Within r2SCAN meta-GGA, VCoNiIr (space group Pmmm) is found to have an electric field gradient V_zz at V of 1.47 ×10²¹ V/m², a quadrupole asymmetry parameter for vanadium of 0.16, an unsigned quadrupole coupling constant (QCC) of V of 1.85 MHz, a max. NQR freq. (V) of 0.395 MHz and an electric field gradient V_zz at Co of 2.07 ×10²¹ V/m². Within r2SCAN meta-GGA, orthorhombic Ca2MgZn2 (space group #71) is found to have a formation enthalpy of -0.2 eV atom⁻¹. monoclinic ScV5Si5 (space group #12) was studied in r2SCAN meta-GGA, where its magnetic moment equals 0.0 Bohr magnetons per atom. Within r2SCAN meta-GGA, NiPd8Ga2 (space group C2/m) is found to have a 3d-projected local density of states at the Fermi level per eV per nickel atom of 1.55, a 4d-projected local density of states at the Fermi level per eV per palladium atom of 0.39, a 4s-projected local density of states at the Fermi level per eV per gallium atom of 0.067 and a 4p-projected local density of states at the Fermi level per eV per gallium atom of 0.26. Al on Cu's site in CuAlTeSe (space group Cc) was studied in r2SCAN with HSE06 band edges (remark: further charges may be stable), where its (2+/0) thermodynamic transition level above the valence band edge equals 1.30 eV, its (2+/0) thermodynamic transition level below the conduction band edge equals 0.86 eV, its (0/2−) thermodynamic transition level above the valence band edge equals 2.12 eV and its (0/2−) thermodynamic transition level below the conduction band edge equals 0.04 eV. Within r2SCAN + SOC, half-Heusler HfNiSi is found to have an E_g (r2SCAN+SOC) of 0.80 eV. Within r2SCAN meta-GGA, rhombohedral PrAgAl2 (space group #166) is found to have an absorptive part of the interband relative permittivity at 0.5 eV of 84, an absorptive part of the interband relative permittivity at 0.75 eV of 43, an absorptive part of the interband relative permittivity at 1 eV of 25, an absorptive part of the interband relative permittivity at 1.25 eV of 21, an absorptive part of the interband relative permittivity at 1.5 eV of 20 and an absorptive part of the interband relative permittivity at 2 eV of 22. CB electrons in trigonal TlAlMo2O8 (space group #164) was studied in r2SCAN + SOC, where its thermoelectric power at 300 K and a carrier density of 1e+18 cm⁻³ equals -761 μV K⁻¹, its thermoelectric power at 300 K and a carrier density of 1e+19 cm⁻³ equals -563 μV K⁻¹, its thermoelectric power at 300 K and a carrier density of 1e+20 cm⁻³ equals -368 μV K⁻¹ and its thermoelectric power at 300 K and a carrier density of 1e+21 cm⁻³ equals -186 μV K⁻¹. In experiments on AgAlSe2 (I-42d), the volume is 23.83 Å³/atom (diffraction). AgAlSe2 (space group P42/m) was studied in r2SCAN+rVV10, where its average volume per atom equals 28 Å³ per atom. rhombohedral La6RhIr2Pt (space group #146) was studied in r2SCAN meta-GGA (remark: metallic, and in good metals electrons carry most of the heat), where its Pugh's ratio B/G equals 2.65, its longitudinal sound velocity equals 2.98 km s⁻¹, its shear wave velocity equals 1.50 km s⁻¹, its average speed of sound equals 1.68 km s⁻¹, its Debye temp. equals 160 K and its minimum phonon thermal conductivity equals 0.34 W/(m·K). Within r2SCAN meta-GGA, Mg6AgIn5 (space group Cmmm) (remark: metallic, and in good metals electrons carry most of the heat) is found to have a Pugh's ratio B/G of 2.67, a longitudinal sound velocity of 3.80 km s⁻¹, a shear wave velocity of 1.90 km s⁻¹, an average speed of sound of 2.13 km s⁻¹, a Debye temp. of 227 K and a minimum phonon thermal conductivity of 0.54 W/(m·K). Within r2SCAN+rVV10 shifted to the HSE06 gap, monoclinic C10H12Cl2N2 (space group #14) is found to have a direct-transition absorption onset at α = 1 × 10⁴ cm⁻¹ of 3.63 eV, a computed absorption onset relative to the band gap of 0.01 eV, a direct-transition absorption onset at α = 10 × 10⁴ cm⁻¹ of 3.64 eV, a coefficient of direct absorption for 589 nm light of 0.00 per μm and a theoretical maximum power conversion efficiency of a 0.5 μm thick solar cell from direct absorption of 0.8 %. Experimentally, CaMgC2O6 (R-3) has a static permittivity of 6.8 (dolomite). Within DFT (PBEsol), dolomite CaMgC2O6 is found to have a static dielectric constant of 8. Within DFT (PBEsol), rhombohedral Al4P3As (space group #160) is found to have a lowest zone-center optical phonon frequency (negative if imaginary) of 67.00 cm^-1, a mean electronic dielectric constant ε_∞ of 8.605, a direction-averaged lattice contribution to the thermal conductivity at 300 K of 43.69 W/(m·K), a phonon thermal conductivity perpendicular to the c-axis at 300 K of 51.80 W/(m·K), a direction-averaged lattice contribution to the thermal conductivity at 300 K with every element isotopically pure of 43.69 W/(m·K) and an isotropically averaged refractive index n(λ → ∞) of 2.933. amorphous Si0.7Ta0.3O2.15 on Ge was studied in r2SCAN with hybrid band edges (remark: a learned potential made the glass; this method failed its lab check), where its conduction-edge offset (insulator relative to the semiconductor) equals 2.737 eV and its valence-edge offset (hole barrier) equals 4.68 eV. rhombohedral Ca4PtO6 (space group #167) was studied in r2SCAN meta-GGA, where its ion-clamped dielectric constant equals 4.33, its ionic contribution to the dielectric constant equals 10.8, its RI equals 2.08, its birefringence equals 0.068, its reflectivity below the band gap equals 0.123 and its electronic contribution to the polarizability equals 17.6 Å³ per formula unit. rhombohedral Ba8Pt3Cu (space group #166) was studied in r2SCAN+rVV10, where its formation enthalpy equals -0.5 eV atom⁻¹. Within r2SCAN meta-GGA, trigonal CsInHfF6 (space group #149) is found to have an electric field gradient V_zz at F of 2.53 ×10²¹ V/m² and a quadrupole asymmetry parameter for fluorine of 0.51. Within r2SCAN meta-GGA, Sr3Ni2Cu2As4 (space group P-3m1) is found to have a real relative permittivity (n² − k²) at 633 nm of 4.0 and an imaginary part of the dielectric function at 633 nm of 5.9. Within DFT (PBEsol), orthorhombic Co4PdFe (space group #25) is found to have a ν_H of 0.312, a longitudinal sound speed in the polycrystalline material of 5.990 km s⁻¹, a v_t (polycrystal) of 3.133 km s⁻¹ and a θ_D from the mean sound velocity of 463.7 K. Within r2SCAN meta-GGA, tetragonal CaAl2SiO4(OH)4 (space group #88) is found to have a mean force-constant self-term for Ca of 139 N/m, a mean force-constant self-term for Al of 349 N/m, a mean force-constant self-term for H of 287 N/m, a mean force-constant self-term for Si of 730 N/m and a mean force-constant self-term for O of 384 N/m. A nearest-neighbor Al_Y–H_i pair in bixbyite Y2O3 was studied in HSE06 hybrid DFT, where its E_b ((Al_Y-H_i)^{2+} formed from Al_Y^{+} + H_i^{+}, energy cost of separating the pair) equals 0.38 eV, its E_b ((Al_Y-H_i)^{+} formed from Al_Y^{0} + H_i^{+}, energy cost of separating the pair) equals 0.60 eV and its E_b ((Al_Y-H_i)^{-} formed from Al_Y^{0} + H_i^{-}, energy cost of separating the pair) equals -0.09 eV. hexagonal Sr2IrAl3 (space group #194) was studied in r2SCAN meta-GGA, where its N(E_F) equals 0.51 per eV per atom. tetragonal SrSnO3 (space group #140) was studied in SevenNet-0 (machine-learned potential), where its formation enthalpy equals -2.3 eV atom⁻¹.